First-principles data

## amorphous Zn77In13Si10 oxide
r²SCAN+rVV10 results
remark: a learned potential made the glass
specific heat capacity in the harmonic approximation at 100 K: 0.228 J g⁻¹ K⁻¹
specific heat capacity in the harmonic approximation at 150 K: 0.322 J g⁻¹ K⁻¹
specific heat capacity in the harmonic approximation at 200 K: 0.393 J g⁻¹ K⁻¹
specific heat capacity in the harmonic approximation at 250 K: 0.445 J g⁻¹ K⁻¹
specific heat capacity in the harmonic approximation at 300 K: 0.484 J g⁻¹ K⁻¹
specific heat capacity in the harmonic approximation at 400 K: 0.532 J g⁻¹ K⁻¹

## Bi2Si2O7 (C2/m)
r2SCAN results
static εr: 17.8

## γ-Ca2SiO4, site: Ca1
an estimate of Ce³⁺'s light (r²SCAN+U ΔSCF and a learned potential's force constants, scaled to measurement) results
estimated Ce³⁺ 5d→4f emission energy: 2.16 eV

## CO2 (R-3m), under 1.5 GPa pressure
HSE06+BSE results
median of the optical transition energies: 11.35 eV

## Na2Pd3Sn2 (R-3m)
HSE06 results
calculated band gap: 0.00 eV

## Gd3YO6 (R-3)
r2SCAN results
upper limit of the phonon spectrum: 625 cm-1
DOS-weighted average phonon frequency ωav: 295 cm-1
Debye temperature θD from the average phonon frequency: 565 K
max. phononic bandgap width: 15 cm-1
ZPE: 54.8 meV atom⁻¹
specific heat cv at 298 K: 0.314 J g⁻¹ K⁻¹

## cubic Mg2Sn
PET-OMat-S (machine-learned potential) results
modulus of rigidity (Hill average): 18.48 GPa
Hill Young's modulus EH: 47.65 GPa
c11: 59.72 GPa
c12: 26.62 GPa
c44: 19.89 GPa
Poisson's ratio (Hill): 0.289
expt.: shear modulus = 34.2 GPa (single crystal, isotropic average of measured single-crystal elastic constants), C11 = 82.4 GPa, C12 = 20.8 GPa (300 K), C44 = 36.6 GPa (sound velocities)

## Ca2Pd4Sn3Bi (P-4m2)
r2SCAN results
N(EF) with SOC: 0.45 per eV per atom

## LaRh2GeSi (I4mm)
r2SCAN results
shear modulus: 76.9 GPa
modulus of elasticity: 192 GPa
Poisson coefficient: 0.25
volumetric mass density: 8.15 g/cm3
B: 124 GPa
universal anisotropy factor AU: 0.56

## V2Se3 (C2/m), +1.6% uniaxial strain along [010]
rVV10 results
remark: doubtful: the average over energy may be far from the value at the Fermi level itself, and can even change the other way
average DOS within approximately ±0.2 eV of the Fermi level: 0.486 states/eV per atom

## ordered PbZr0.75Ti0.25O3 (Cm)
r2SCAN results
remark: without LO-TO splitting
highest phonon wavenumber at q = 0 (without LO–TO splitting): 779 cm-1

## Ba3Ti3O6(BO3)2 (P-62m)
r²SCAN+rVV10 results
net spin moment: 0.00 μB per atom

## Eu2GeS4 (P21/m)
r2SCAN results
nearest-neighbour bond length d(Ge–S): 2.21 Å
nearest-neighbour bond length d(Eu–S): 2.94 Å

## Li3AsO4 (Pmn21)
r2SCAN results
shear modulus: 40.9 GPa
modulus of elasticity: 103 GPa
Poisson coefficient: 0.26
volumetric mass density: 3.20 g/cm3
B: 71.2 GPa
universal anisotropy factor AU: 0.05
expt.: density = 3.07 g/cm³ (orthorhombic, 288 K)

## C13H14Cl2N4OZn (P2/c)
r²SCAN+rVV10 results
effective mass of electrons: 4.60 m_0

## antiperovskite Ba3SnO (Pm-3m), electron carriers
HSE06+SOC results
Seebeck coefficient at 600 K and a carrier concentration of 1e+18 cm⁻³: 16 μV/K
Seebeck coefficient at 600 K and a carrier concentration of 1e+19 cm⁻³: -21 μV/K
Seebeck coefficient at 600 K and a carrier concentration of 1e+20 cm⁻³: -104 μV/K
Seebeck coefficient at 600 K and a carrier concentration of 1e+21 cm⁻³: -67 μV/K

## Y2Ir3GaSi4 (P-4m2)
r2SCAN results
optical dielectric constant (real part, 633 nm): -3.6
imaginary part of the dielectric function at 633 nm: 15

## PbBiO2I (I4mm)
r2SCAN results
effective mass of electrons: 0.36 m_0

## Co3O4 (Fd-3m)
PBE+D3 results
remark: D3 may have made this false
local spin moment on Co: 2.10 μ_B
expt.: ordered moment = 3.25 μB (for Co, 4.2 K, Co2+ site)

## ordered In0.875Ga0.125As0.125Sb0.875 (Cm), neutral point defect As_In (site 7 of 7), 48-atom supercell, referenced to the pure elements
HSE06 results
remark: doubtful: it includes the strain energy of another functional's geometry
formation enthalpy: 1.53 eV

## Ta3Si2N6 (R-3m), (0001) surface
r²SCAN+D4 results
specific surface energy: 0.22 J m-2

## LaAuSnTe3 (P21/m)
r²SCAN+rVV10 results
La 5d electron count per atom (filled states): 2.0
La 4f electron count per atom (filled states): 0.2
lanthanum 4f band centre (filled states only, valence band top at zero): -1.71 eV
Au 5d electron count per atom (filled states): 9.7
gold 5d band centre (filled states only, valence band top at zero): -4.38 eV
Sn 5s electron count per atom (filled states): 1.9

## SiBr3 (C2/m)
r²SCAN+rVV10 results
elastic stiffness constant C46: -0.1 GPa

## Fe2NiZnN (P4/mmm), neutral point defect Ni_Zn, 30-atom supercell, referenced to the pure elements
MACE-MPA-0 (machine-learned potential) results
formation enthalpy: 0.59 eV

## Ni15Sb4As (P4/mmm)
r2SCAN results
total spin magnetic moment with spin-orbit coupling: 1.16 μB per formula unit

## Ca4SnP (P4/mmm), (101)-oriented surface, d_slab = 12.3 Å
r²SCAN+SOC results
average DOS within approximately ±0.2 eV of the Fermi level: 0.485 states/eV per atom

## YSc3Hf (Pmma)
r2SCAN results
mean Bader effective charge QB of Y: 0.13 e
mean Bader effective charge QB of Sc: 0.52 e
mean Bader effective charge QB of Hf: -1.70 e

## Gd0.875Y0.125TiO3 (Pnma), configurationally random alloy
r²SCAN+U results
average magnitude of the local Gd spin moment (atomic spheres): 6.82 μ_B
average magnitude of the local Ti spin moment (atomic spheres): 0.67 μ_B

## Ag2PbSnBr6 (R-3)
HSE06 results
calculated minimum vertical gap between the valence and conduction bands: 2.87 eV
calculated band gap in the presence of spin-orbit coupling: 2.20 eV
calculated spin-orbit-corrected direct band-gap energy: 2.20 eV

## V3Ru5 (Pbam), point defect Mo_V (8-fold site), substitution level 1/12
r²SCAN+rVV10 results
average DOS within approximately ±0.4 eV of the Fermi level: 0.526 states/eV per atom

## SrSnTeO6 (P312)
r2SCAN results
high-frequency relative permittivity: 3.23
ε_ionic: 5.49
real part of the refractive index: 1.80
n_max − n_min: 0.163
electronic zero-frequency reflectivity R(0): 0.081
electronic contribution to the polarizability: 13.4 Å³ per formula unit

## TiCo5 (Cmmm)
r2SCAN results
Js: 1.17 T
P(EF): -49 %